At the r2SCAN+rVV10 level, Na<sub>3</sub>SiTe<sub>3</sub> (P2<sub>1</sub>/c) shows a calculated direct band gap of 2.34 eV and a calculated SOC-corrected band gap of 2.26 eV. At the HSE06 level, NaBa2Sr2SiS4 (I-4) shows a calculated direct band gap of 2.25 eV and a calculated SOC-corrected band gap of 2.12 eV. According to GW (G0W0@r2SCAN), LiMg<sub>4</sub>Os<sub>2</sub>H<sub>13</sub> (P6<sub>3</sub>/mmc) has a calculated direct band gap of 5.12 eV, a quasiparticle renormalization factor Z at the VBM of 0.78, a quasiparticle renormalization factor Z at the CBM of 0.82, a calculated SOC-corrected band gap of 4.97 eV and a calculated direct gap E<sub>g</sub>,dir with spin-orbit coupling included of 4.99 eV. According to HSE06, K3Mg3Mn2Zn7P9 (Cm) has a calculated direct band gap of 1.55 eV. According to HSE06, Fe<sub>3</sub>Si<sub>2</sub>O<sub>8</sub> (P2<sub>1</sub>/c) has a calculated direct band gap of 1.91 eV. According to HSE06, CaZnGe2N4 (I-4) has a calculated direct band gap of 3.08 eV and a calculated SOC-corrected band gap of 3.09 eV. At the HSE06 level, InPTe<sub>4</sub> (P-42c) shows a calculated direct band gap of 1.03 eV, a calculated SOC-corrected band gap of 0.98 eV and a calculated direct gap E<sub>g</sub>,dir with spin-orbit coupling included of 1.00 eV. At the GW (G0W0@r2SCAN) level, Sm<sub>2</sub>SCl<sub>4</sub> (C2/c) (remark: 4f levels left out) shows a calculated direct band gap of 5.65 eV, a quasiparticle renormalization factor Z at the VBM of 0.78 and a quasiparticle renormalization factor Z at the CBM of 0.82. According to r²SCAN, ZnO (zinc oxide) (P6<sub>3</sub>mc) has a calculated direct band gap of 1.15 eV. As measured, ZnO (wurtzite, P63mc) has a band gap of 3.2 eV. According to HSE06, Rb<sub>4</sub>As<sub>3</sub> (Cmcm) has a calculated direct band gap of 0.71 eV. According to HSE06, Li<sub>3</sub>NpPu<sub>2</sub>Te<sub>6</sub> (C2/m) has a calculated direct band gap of 1.52 eV. According to HSE06, LiUO<sub>2</sub>(PO<sub>4</sub>)·4H<sub>2</sub>O (P4/n) has a calculated direct band gap of 4.86 eV, a calculated SOC-corrected band gap of 4.55 eV and a calculated direct gap E<sub>g</sub>,dir with spin-orbit coupling included of 4.55 eV. At the HSE06 level, C<sub>12</sub>H<sub>22</sub>F<sub>3</sub>OP (Cc) shows a calculated direct band gap of 5.12 eV and a calculated SOC-corrected band gap of 5.11 eV. According to HSE06, SnWF5 (C2/c) has a calculated direct band gap of 2.86 eV. At the HSE06 level, CrSAt (Pmmn) shows a calculated direct band gap of 1.11 eV. According to GW (G0W0@r2SCAN), icosahedral boron arsenide (B<sub>6</sub>As) has a calculated direct band gap of 3.73 eV, a quasiparticle renormalization factor Z at the VBM of 0.80, a quasiparticle renormalization factor Z at the CBM of 0.82, a calculated SOC-corrected band gap of 3.57 eV and a calculated direct gap E<sub>g</sub>,dir with spin-orbit coupling included of 3.74 eV. When it is measured, the band gap is 3.2 eV. When B6As (R-3m) is measured, the smallest direct gap is 3.46 eV (film, room-temperature spectroscopic ellipsometry). At the r2SCAN+rVV10 level, Hg<sub>2</sub>SnCl<sub>2</sub> (R-3m) shows a calculated direct band gap of 1.24 eV and a calculated SOC-corrected band gap of 1.20 eV. According to HSE06, BiScO<sub>3</sub> (bismuth scandate) (P2<sub>1</sub>/c) has a calculated direct band gap of 3.95 eV, a calculated SOC-corrected band gap of 3.63 eV and a calculated direct gap E<sub>g</sub>,dir with spin-orbit coupling included of 3.73 eV. At the r2SCAN+rVV10 level, Si<sub>2</sub>S<sub>5</sub> (P1) shows a calculated direct band gap of 3.06 eV. According to r²SCAN, BaAg2O2 (I41/amd) has a calculated direct band gap of 2.17 eV. According to HSE06, TbErCF2 (P3m1) (remark: 4f levels left out) has a calculated direct band gap of 2.10 eV. At the G0W0@PBE level, CsCdAuS<sub>2</sub> (Cmme) (structure relaxed with r2SCAN+rVV10) shows a calculated direct band gap of 3.73 eV. At the HSE06 level, Th<sub>3</sub>WN<sub>6</sub> (Cmc2<sub>1</sub>) shows a calculated direct band gap of 3.37 eV, a calculated SOC-corrected band gap of 3.14 eV and a calculated direct gap E<sub>g</sub>,dir with spin-orbit coupling included of 3.32 eV. According to HSE06, InV<sub>6</sub>Se<sub>8</sub> (P-1) has a calculated direct band gap of 0.98 eV.